DFT results

[r2SCAN+rVV10] trigonal ordered W0.25Mo0.75Te0.5Se0.5S [P3m1]: partial DOS of W 5d states at E_F per eV and W atom = 0.001, partial DOS of Mo 4d states at E_F per eV and Mo atom = 0.087, partial DOS of Te 5s states at E_F per eV and Te atom = 0.00, partial DOS of Te 5p states at E_F per eV and Te atom = 0.19, partial DOS of Se 4p states at E_F per eV and Se atom = 0.00, partial DOS of S 3p states at E_F per eV and S atom = 0.007
[MACE-MPA-0 (machine-learned potential)] rhombohedral PdAgC2 [R-3m] (remark: doubtful: it relaxed to a cell whose proportions differ from the given one's by over 8%): cell volume per atom = 13.7 Å^3/atom
[r2SCAN+D3(BJ)-ATM] cubic KSrRhH6 [F-43m], +3% equibiaxial strain in (110), other strain components zero: strain-induced change in total energy = 5.918 meV per atom, average in-plane stress (tensile positive) = 2.345 GPa
[r2SCAN] trigonal Na2PtTeO6 [P-31c], at T = 300 K: median group velocity v_g of the heat carriers in the most thermally resistive direction = 1.9 km/s, median phonon lifetime (heat-carrying modes, minimum-κ direction) = 14 ps
[r2SCAN+rVV10] tetragonal RuSe [P4/nmm]: plasma frequency ω_p = 3.46 eV, rms band velocity at the Fermi level = 4.89 ×10⁵ m/s, electrical resistivity times electron MFP = 21.2 ×10⁻¹⁶ Ω m², minimum plasma frequency = 1.38 eV, ω_p,max = 4.12 eV, resistivity–mean free path product along the best axis = 14.9 ×10⁻¹⁶ Ω m²
[r2SCAN+U] monoclinic CrMoF7 [P21]: formation energy = -2.85 eV atom⁻¹
[r2SCAN] cubic Fe15Co [Pm-3m]: imaginary part of the dielectric constant due to interband transitions at 0.5 eV = 14, imaginary part of the dielectric constant due to interband transitions at 0.75 eV = 12, imaginary part of the dielectric constant due to interband transitions at 1 eV = 15, imaginary part of the dielectric constant due to interband transitions at 1.25 eV = 18, imaginary part of the dielectric constant due to interband transitions at 1.5 eV = 20, imaginary part of the dielectric constant due to interband transitions at 2 eV = 18
[PBEsol] tetragonal CsPb2Br5: computed bandgap = 3.00 eV; vs experiment: optical gap 3.26 eV (tetragonal, powder, UV-visible absorption spectroscopy)
[r2SCAN+rVV10] Pm-3m ScPt (110)/P31c Si3N4 (10-10) junction (remark: this method failed a lab check: work of separation): ideal work of separation = 3.10 J/m²
[r2SCAN+rVV10] In2AsP [I-42d]: magnitude of C_Q(As) = 3.74 MHz, highest-frequency As NQR line = 1.87 MHz, V_zz(P) = 0.24 ×10²¹ V/m², electric field gradient asymmetry η at the phosphorus nucleus = 0.00
[r2SCAN + SOC] monoclinic silver fluorophosphate [C2/c], p-type carriers (remark: The undoped crystal's own electrons and holes change the coefficient by 10 μV/K or more up to 10¹⁸ per cm³ at 900 K, and the second set's often at heavier doping and lower temperature too. Those values hang on the gap, and on giving electrons and holes the same relaxation time. r2SCAN usually makes a gap too narrow. HSE06 gives these bands a gap of 2.65 eV; The holes are so heavy that they may hop rather than move in bands, which the calculation assumes): Seebeck coefficient (1e+18 cm⁻³ doping, 900 K) = 559 μV K⁻¹, Seebeck coefficient (1e+19 cm⁻³ doping, 900 K) = 603 μV K⁻¹, Seebeck coefficient (1e+20 cm⁻³ doping, 900 K) = 407 μV K⁻¹, Seebeck coefficient (1e+21 cm⁻³ doping, 900 K) = 203 μV K⁻¹
[r2SCAN] ErPdSb [F-43m], at 300 K: lattice component of thermal conductivity (κ_l) = 7.5 W m⁻¹ K⁻¹, isotopically pure lattice thermal conductivity = 7.7 W m⁻¹ K⁻¹, κ_ph with boundary scattering for 100 nm grains = 4.7 W m⁻¹ K⁻¹, phonon thermal diffusivity = 4.3 mm²/s, volumetric heat capacity at constant volume = 1.74 MJ/(m³ K), heat-capacity-weighted anharmonic phonon linewidth as a percentage of frequency = 0.76
[r2SCAN] rhombohedral HfZrCN [R3m]: imaginary part of the dielectric constant due to interband transitions at 0.5 eV = 2.9, imaginary part of the dielectric constant due to interband transitions at 0.75 eV = 1.1, imaginary part of the dielectric constant due to interband transitions at 1 eV = 4.5, imaginary part of the dielectric constant due to interband transitions at 1.25 eV = 2.3, imaginary part of the dielectric constant due to interband transitions at 1.5 eV = 2.4, imaginary part of the dielectric constant due to interband transitions at 2 eV = 3.0
[r2SCAN] Mg2V2O7 [C2/c], neutral O vacancy (site 1 of 4), 44-atom cell, from the pure elements: energy of formation = 5.22 eV
[CHGNet 0.3.0 (machine-learned potential)] orthorhombic HfTi2Cu4Si4 [Imm2], (010)-plane biaxial strain: +0.5%: strain-induced change in total energy = 0.343 meV per atom, average in-plane stress (tensile positive) = 0.785 GPa
[r2SCAN shifted to the HSE06 gap] orthorhombic bismuth orthovanadate [Cmcm]: threshold energy for direct absorption of 1 per micrometer = 3.51 eV, computed onset energy in excess of the band gap E_g = 0.30 eV, threshold energy for direct absorption of 10 per micrometer = 3.82 eV, direct absorption coefficient at 589 nm = 0.00 per μm, ideal solar conversion efficiency of a 0.5 micron thick PV cell without phonon-assisted absorption = 1.2 %
[r2SCAN] tetragonal Sc2VGaN [P4/mmm]: R at λ = 450 nm = 44 %, R at λ = 550 nm = 56 %, R at λ = 633 nm = 51 %, R at λ = 650 nm = 50 %
[PET-OMAD-S (machine-learned potential)] cubic MgYScIn [F-43m]: lowest optical-branch frequency at the BZ center (negative for an imaginary mode) = 139.2 cm^-1
[r2SCAN + SOC] orthorhombic Rb2Zn3S4 [Ibam], CB electrons: Seebeck coefficient (1e+18 cm⁻³ doping, 600 K) = -418 μV K⁻¹, Seebeck coefficient (1e+19 cm⁻³ doping, 600 K) = -226 μV K⁻¹, Seebeck coefficient (1e+20 cm⁻³ doping, 600 K) = -78 μV K⁻¹
[r2SCAN with HSE06 band edges] triclinic Ru3Al2Si3 [P-1], Si_Al, Wyckoff site 2i, x = 0.42, y = 0.67, z = 0.06 (remark: further charges may be stable): (1+/0) donor level above the valence band = 0.60 eV, (1+/0) donor level below the conduction band = 0.00 eV
[r2SCAN] monoclinic BaSrLaBiO6 [Pc]: single-crystal elastic constant C44 = 48.7 GPa, single-crystal elastic constant C55 = 37.4 GPa, single-crystal elastic constant C66 = 50.5 GPa, single-crystal elastic constant C15 = -7.9 GPa, single-crystal elastic constant C25 = 11.7 GPa, single-crystal elastic constant C35 = -13.6 GPa
[HSE06 + SOC] triclinic C2H5KN3O4PS [P-1], p-type carriers (remark: The holes are so heavy that they may hop rather than move in bands, which the calculation assumes): maximum S²σ/τ at room temperature = 2.2 ×10¹⁰ W/(m K² s), maximum S²σ/τ at 600 K = 1.7 ×10¹⁰ W/(m K² s), maximum S²σ/τ at 900 K = 1.5 ×10¹⁰ W/(m K² s)
[r2SCAN] rhombohedral ThPtAl4Ge2 [R-3m]: density of states at the Fermi level = 0.29 per eV per atom
[HSE06] tetragonal Ca2PtN2 [I4/mmm]: ε_∞ = 8.64, index of refraction = 2.94, Δn = 0.747, below-gap reflectance = 0.242, high-frequency polarizability α_∞ = 13.8 Å³ per formula unit